Calculated properties

With DFT-r2SCAN, we obtain for AgCrSe2 [R3m] a maximum phonon frequency ω_max at the Gamma point (no NAC) of 285 cm-1, a fraction of the total IR intensity in the strongest line of 78 %, a band strength A of the most intense infrared absorption of 443 km/mol per formula unit, a total integrated infrared absorption intensity per unit volume of 6.73 km/mol per Å³ and a frequency of the most intense IR-active mode of 250 cm-1. In the lab, AgCrSe2 (R3m) shows a highest zone-centre phonon of 263.7 cm⁻¹ (single crystal, in the basal plane, 14 K, infrared reflectivity).
Calculations on Zn2Cu3Ca [Cmmm] with DFT-r2SCAN yield a maximum phonon frequency ω_max at the Gamma point (no NAC) of 242 cm-1, a min. optical phonon freq. of 106 cm-1 and a vibrational frequency of calcium moving in phase with its own copies of 171.6 cm-1.